Formula	Symmetry	Case	Theory	Result	measured
rock-salt indium mononitride	-	-	SCAN	cell volume per atom 13 Å3/atom	InN (P63mc): volume = 15.39 Å³/atom (diffraction)
Nb5In3	Cmmm	-	PET-OMat-S (machine-learned potential)	lowest zone-center optical phonon frequency (negative if imaginary) 98.32 cm-1	-
Ca2Pd3Sb4	I4/mmm	-	r2SCAN meta-GGA	hyperbolic bandwidth 0.00 eV; ⟨ε2^inter⟩ (800–2500 nm) 37	-
BaAu2GaGe	P4/nmm	-	r2SCAN meta-GGA	unscreened Drude ħω_p 4.67 eV; lowest unscreened intraband plasma energy over electric-field directions 4.09 eV; energy of the lowest plasmon mode 11.68 eV; −Re(ε)/Im(ε) at a wavelength of 633 nm 0.23; solar absorptance αs (opaque) 40 %; daylight transmittance of a 10 nm film 28 %	-
Pb2S3	R-3m	-	rev-vdW-DF2	lowest zone-center optical phonon frequency (negative if imaginary) 39.55 cm-1	-
Y2ScMgN	P4/mmm	-	r2SCAN meta-GGA	⟨ε2^inter⟩ (800–2500 nm) 18	-
Sr4Cu3Si	Pmm2	-	r2SCAN meta-GGA	relative change in magnetic moment per unit volumetric strain, (dM/M)/(dV/V) 2.40; bulk modulus 30.7 GPa	-
Ti2Pt2SnSi	Pm	substitutional carbon impurity at the silicon site (CSi), site 1a at 0.25 0 0.24, in the growth that favours it most	r2SCAN with HSE06 band edges	formation energy with the Fermi level at midgap 4.70 eV	-